compound  space group  system  theory  result  experiment
rhombohedral ordered InSe0.5S0.5  R3m, #160  -  LDA  minimum optical phonon frequency ω_min at the Γ point (imaginary modes negative) 42.93 1/cm  -
hexagonal KZnP  P-6m2, #187  -  PBEsol  minimum optical phonon frequency ω_min at the Γ point (imaginary modes negative) 103.3 1/cm; average lattice thermal conductivity at 300 K 5.597 W/m·K; κph(300 K) perpendicular to the c axis 7.255 W/m·K; lattice thermal conductivity κL along c at 300 K 2.281 W/m·K; κl,avg (300 K, no isotope scattering) 5.807 W/m·K  -
δ′-niobium(III) nitride  P63/mmc, #194  +2% biaxial strain in the (0001) plane, other dimensions held  SevenNet-0 (machine-learned potential)  minimum optical phonon frequency ω_min at the Γ point (imaginary modes negative) 85.66 1/cm  -
trigonal HfTaC2  P-3m1, #164  -  SevenNet-l3i5 (machine-learned potential)  minimum optical phonon frequency ω_min at the Γ point (imaginary modes negative) 62.36 1/cm  -
K3OI  Pm-3m  at 6 GPa  PBEsol  minimum optical phonon frequency ω_min at the Γ point (imaginary modes negative) 86.01 1/cm; average lattice thermal conductivity at 300 K 1.910 W/m·K; κl,avg (300 K, no isotope scattering) 1.919 W/m·K  -
L12 PdCu3  Pm-3m  +1.6% biaxial strain in the (001) plane, other dimensions held  PBEsol  minimum optical phonon frequency ω_min at the Γ point (imaginary modes negative) 141.2 1/cm; ρph(300 K) in the ab plane 3.046 micro-ohm cm; phonon-limited resistivity along the c axis at 300 K 2.961 micro-ohm cm; dimensionless electron–phonon coupling λel-ph 0.126; electron MFP at 300 K 30.20 nm  -
antiperovskite Sc3InC  -  -  PBE  minimum optical phonon frequency ω_min at the Γ point (imaginary modes negative) 135.3 1/cm  -
PtCu2Al6  P-3m1  -  PET-OMat-S (machine-learned potential)  minimum optical phonon frequency ω_min at the Γ point (imaginary modes negative) 73.22 1/cm  -
orthorhombic Li2NiAs2  Cmcm, #63  -  PET-OMat-S (machine-learned potential)  minimum optical phonon frequency ω_min at the Γ point (imaginary modes negative) 107.3 1/cm  -
rhombohedral CaCP2  R-3m, #166  -  PBEsol  minimum optical phonon frequency ω_min at the Γ point (imaginary modes negative) 134.3 1/cm  -
InP (indium monophosphide)  -  -2% uniaxial strain along [111]  Vashishta (force field)  minimum optical phonon frequency ω_min at the Γ point (imaginary modes negative) 324.6 1/cm  -
ScGaAl2N4  R3m  -  PET-OMat-S (machine-learned potential)  minimum optical phonon frequency ω_min at the Γ point (imaginary modes negative) 119.6 1/cm; average lattice thermal conductivity at 300 K 8.577 W/m·K; κph(300 K) perpendicular to the c axis 10.20 W/m·K; κl,avg (300 K, no isotope scattering) 8.600 W/m·K  -
rhombohedral CaCdC2O6  R-3, #148  -  PBEsol  minimum optical phonon frequency ω_min at the Γ point (imaginary modes negative) 93.27 1/cm; average lattice thermal conductivity at 300 K 3.203 W/m·K; κph(300 K) perpendicular to the c axis 3.437 W/m·K; lattice thermal conductivity κL along c at 300 K 2.735 W/m·K; κl,avg (300 K, no isotope scattering) 3.222 W/m·K  -
cubic NbCo2  Fd-3m, #227  on the lattice of MoCo2  PBEsol  minimum optical phonon frequency ω_min at the Γ point (imaginary modes negative) -80.25 1/cm  -
TiNb2N3  P-6m2  -  PET-OMAD-S (machine-learned potential)  minimum optical phonon frequency ω_min at the Γ point (imaginary modes negative) 155.3 1/cm  -
tetragonal ZrVC2  P4/mmm, #123  -  SevenNet-l3i5 (machine-learned potential)  minimum optical phonon frequency ω_min at the Γ point (imaginary modes negative) -152.0 1/cm  -
nickeline (nickel monoarsenide)  P63/mmc, #194  -1.5% uniaxial strain along [0001]  CHGNet 0.3.0 (machine-learned potential)  minimum optical phonon frequency ω_min at the Γ point (imaginary modes negative) 70.82 1/cm  -
HfIr3  Pm-3m  -  PBE  minimum optical phonon frequency ω_min at the Γ point (imaginary modes negative) 126.8 1/cm  -
orthorhombic ordered In0.75Ga0.25Sb  Pmm2, #25  -  MACE-MPA-0 (machine-learned potential)  minimum optical phonon frequency ω_min at the Γ point (imaginary modes negative) 41.61 1/cm  -
trigonal GaAl2BBi4  P3m1, #156  -  SevenNet-0 (machine-learned potential)  minimum optical phonon frequency ω_min at the Γ point (imaginary modes negative) -26.52 1/cm  -
zinc-blende GaSb  F-43m  +2% biaxial strain in the (001) plane, other dimensions held  PBEsol  minimum optical phonon frequency ω_min at the Γ point (imaginary modes negative) 208.7 1/cm  -
tetragonal TiWPtCu  P4mm, #99  -  PET-OMAD-S (machine-learned potential)  minimum optical phonon frequency ω_min at the Γ point (imaginary modes negative) 143.1 1/cm  -
vacancy-ordered double perovskite cesium hexaiodotellurate(IV)  -  at 2 GPa  PBEsol  minimum optical phonon frequency ω_min at the Γ point (imaginary modes negative) 15.68 1/cm  -
ZnO (zinc monoxide)  -  +1.5% biaxial strain in the (0001) plane  PBEsol  minimum optical phonon frequency ω_min at the Γ point (imaginary modes negative) 91.48 1/cm; average lattice thermal conductivity at 300 K 45.56 W/m·K; κph(300 K) perpendicular to the c axis 44.66 W/m·K; lattice thermal conductivity κL along c at 300 K 47.34 W/m·K; κl,avg (300 K, no isotope scattering) 49.91 W/m·K  unstrained ZnO (P63mc): thermal conductivity = 60 W/(m K) (300 K), thermal conductivity = 54 W/(m K) (single crystal, along c, 300 K); unstrained ZnO (wurtzite, P63mc): thermal conductivity = 60 W/(m K) (in the basal plane)